[r2SCAN+rVV10] BaSrSF2 in P4/nmm, No. 129: cell volume per atom = 20.9 Å3/atom
[DFT-PBE] La2Cu9Al8 in R-3m: cell volume per atom = 15.7 Å3/atom
[DFT-PBEsol] U2Mo3Si4 in P2_1/c, No. 14: cell volume per atom = 16.2 Å3/atom
[MACE-MPA-0 (machine-learned potential)] shandite-type Ni3Sn2S2: cell volume per atom = 16.4 Å3/atom; vs experiment: volume = 16.19 Å³/atom (diffraction)
[AM05] Nb3VN4 in P-6m2, No. 187: cell volume per atom = 9.9 Å3/atom
[r2SCAN+rVV10] InCl in Fm-3m, No. 225: cell volume per atom = 31.5 Å3/atom; vs experiment: InCl (P213): volume = 29.56 Å³/atom (diffraction)
[DFT-PBEsol] HfNi4P2 in P4_2/mnm, No. 136: cell volume per atom = 11.8 Å3/atom
[r2SCAN+rVV10] Lu2Pt in Pnma, No. 62: cell volume per atom = 22.7 Å3/atom